Hf15ReO32 (space group Cm)
functional: DFT (r2SCAN)
bulk modulus: 246 GPa

SnS (space group Pmn21)
functional: hybrid DFT (HSE06)
remark: doubtful: it includes the strain energy of another functional's geometry
formation energy: -0.3 eV/atom
experimental value: SnS (Pnma): formation enthalpy -100 kJ/mol, or -0.5182 eV/atom (298 K)

Y8PtSe3S4 (space group R-3m)
functional: DFT (LDA)
density of states within about 0.4 eV of the Fermi level: 0.493 states/eV per atom

CsPuGeS3 (space group P2_1/m)
functional: r2SCAN+rVV10
electron density of states mass: 1.4 m_e
effective density of conduction states at 300 K: 4.2e+19 per cm³
distance to the next conduction band of its spin: 0.26 eV
distance to the conduction bottom of the other spin: 0.05 eV
hole mass: 14 m_e
hole density of states mass: 8.9 m_e

Sr6Ga2N (space group P2_1/c)
functional: DFT (r2SCAN)
quadrupole coupling size (N): 0.233 MHz
highest NQR line (N): 0.227 MHz

CaHg3F8 (space group Pm-3m)
functional: r2SCAN shifted to the HSE06 gap
onset of direct absorption at 10 per μm: 5.19 eV
direct absorption at 589 nm: 0.00 per μm
efficiency of an ideal solar cell 0.5 μm thick by direct absorption: 0.0 %

SrNi2Ge (space group P63/mmc)
functional: DFT (r2SCAN)
bulk modulus: 81 GPa

MgMn5O7F (space group R3m)
functional: r2SCAN+U and HSE06
largest shear thickness coupling k2: 1.1 %
largest clamped film e31f: 0.23 C/m²
largest harvesting figure: 0.56 GPa

VNi5Al4 (space group P4/mmm)
functional: DFT (r2SCAN)
computed band gap: 0.0 eV

Ge2SbS3 (space group P2_1/m)
functional: r2SCAN+rVV10
elastic constant (C11): 31.5 GPa
elastic constant (C12): 19.6 GPa
elastic constant (C13): 14.0 GPa
elastic constant (C22): 111 GPa
elastic constant (C23): 17.6 GPa
elastic constant (C33): 32.4 GPa

t-lanthanum orthovanadate
functional: DFT (r2SCAN)
band edge's slope at 300 K (valence edge at a fixed lattice): 0.41 meV/K
band edge's zero point shift (valence edge at a fixed lattice): 241 meV
band edge's shift at 300 K (valence edge at a fixed lattice): 316 meV

Cs2BeF4 (caesium tetrafluoroberyllate) (space group Pnma)
functional: DFT (r2SCAN)
elastic constant (C11): 41.6 GPa
elastic constant (C12): 21.0 GPa
elastic constant (C13): 22.0 GPa
elastic constant (C22): 46.5 GPa
elastic constant (C23): 19.6 GPa
elastic constant (C33): 43.0 GPa

stibnite Sb2S3 (space group Pnma)
functional: r2SCAN-L
computed band gap: 1.5 eV
experimental value: band gap 1.71 eV (stibnite, orthorhombic, powder, UV-vis reflectance)

Sr2Cu4Ga3Ge (space group P-4m2)
functional: DFT (r2SCAN)
states at the Fermi level per eV per atom of its element (Sr 4d): 0.46
states at the Fermi level per eV per atom of its element (Cu 3d): 0.12
states at the Fermi level per eV per atom of its element (Ga 4s): 0.060
states at the Fermi level per eV per atom of its element (Ga 4p): 0.59
states at the Fermi level per eV per atom of its element (Ge 4s): 0.051
states at the Fermi level per eV per atom of its element (Ge 4p): 0.35

LaAlY2Ag4 (space group P4/mmm), 1 + 1 superlattice
functional: DFT (r2SCAN)
density of states within about 0.4 eV of the Fermi level: 0.682 states/eV per atom

calcium magnesium orthosilicate olivine
functional: rev-vdW-DF2
formation energy: -3.1 eV/atom
experimental value: formation enthalpy -2253.1 kJ/mol (monticellite, 298 K)